Measured properties

Task: give the experimental result for Si3N4 (β, P63/m, Z = 2, X-ray diffraction).
Answer: cell volume 145 Å³

Q: What cell volume has been measured for Zr2SC (211 MAX phase, hexagonal, P63/mmc, 8 atoms per cell, ceramic, XRD Rietveld refinement)?
A: 122 Å³.

Task: give the experimental result for Te (hexagonal, helical chains, P3121, 3 atoms per cell, 295 K).
Answer: cell volume 102 Å³

Task: give the experimental result for Yb2SnGe2 (P4/mbm, 10 atoms per cell, single crystal, single-crystal XRD).
Answer: cell volume 238 Å³

Q: What cell volume has been measured for PtTe2 (trigonal 1T, P-3m1, 3 atoms per cell, single crystal, single-crystal X-ray diffraction)?
A: 73 Å³.

Q: What cell volume has been measured for BaFe12O19 (magnetoplumbite (M type), P63/mmc, Z = 2, 298 K)?
A: 695 Å³.

Q: What cell volume has been measured for ThSiAu (P-6m2, 3 atoms per cell, diffraction)?
A: 65 Å³.

Task: give the experimental result for C9H5CdN2O6 (C2/m, Z = 4, 295 K, diffraction).
Answer: cell volume 978 Å³

Task: give the experimental result for PuCo2 (Cu2Mg type, Fd-3m, Z = 8).
Answer: cell volume 355 Å³

Task: give the experimental result for NbSnNi2 (Fm-3m, Z = 4, experimental value quoted from Boff 1996).
Answer: cell volume 234 Å³

Q: What cell volume has been measured for Ti (bcc, Im-3m, 2 atoms per cell, high-temperature phase, above 885 C)?
A: 36 Å³.

Task: give the experimental result for Ge (diamond, Fd-3m, 8 atoms per cell).
Answer: cell volume 181 Å³

Task: give the experimental result for Y3Al5O12 (Ia-3d, Z = 8, single crystal, undoped, X-ray diffraction).
Answer: cell volume 1730 Å³

Task: give the experimental result for Zn (hcp, P63/mmc, 2 atoms per cell).
Answer: cell volume 30 Å³

Q: What cell volume has been measured for BeCu (CsCl type (B2), Pm-3m, 2 atoms per cell)?
A: 20 Å³.

Q: What cell volume has been measured for Mn5Si3 (P63/mcm, Z = 2, 300 K, time-of-flight neutron powder diffraction)?
A: 199 Å³.

Q: What cell volume has been measured for Dy2O2S (P-3m1, Z = 1, powder, XRD pattern fitting)?
A: 82 Å³.

Q: What cell volume has been measured for SiO2 (C2/m, Z = 24, 298 K, diffraction)?
A: 1330 Å³.

Q: What cell volume has been measured for N2H16PdC6O4Cl4 (P-1, Z = 1, 296 K, diffraction)?
A: 384 Å³.

Q: What cell volume has been measured for GdOs2 (MgZn2 type (C14), P63/mmc, 12 atoms per cell)?
A: 216 Å³.

Q: What cell volume has been measured for FeH6Ru2C6Cl6O9 (P-1, 60 atoms per cell, 120 K, diffraction)?
A: 962 Å³.

Q: What cell volume has been measured for CaSe (NaCl type, Fm-3m, Z = 4)?
A: 207 Å³.

Q: What cell volume has been measured for RbAmCO5 (P63/mmc, 16 atoms per cell, diffraction)?
A: 238 Å³.

Task: give the experimental result for TiC (Fm-3m, Z = 4, X-ray diffraction).
Answer: cell volume 81 Å³

Q: What cell volume has been measured for K2PuCl6 (C2/m, Z = 2, diffraction)?
A: 561 Å³.

Task: give the experimental result for ZrCr2 (C14, P63/mmc, 12 atoms per cell).
Answer: cell volume 187 Å³

Task: give the experimental result for KZr2(PO4)3 (R-3c, Z = 6, single crystal, hexagonal axes, X-ray diffraction).
Answer: cell volume 1570 Å³

Task: give the experimental result for ZnFe2O4 (spinel, Fd-3m, Z = 8, synthetic).
Answer: cell volume 601 Å³

Q: What cell volume has been measured for Hf3Si2 (U3Si2 type, P4/mbm, Z = 2)?
A: 180 Å³.

Q: What cell volume has been measured for NiSe (NiAs type, P63/mmc, 4 atoms per cell)?
A: 63 Å³.

Q: What cell volume has been measured for FeS2 (Pa-3, 12 atoms per cell, single crystal, 143 K, single-crystal X-ray diffraction)?
A: 159 Å³.

Q: What cell volume has been measured for Cs2GaSb2 (Pnma, Z = 8, diffraction)?
A: 1690 Å³.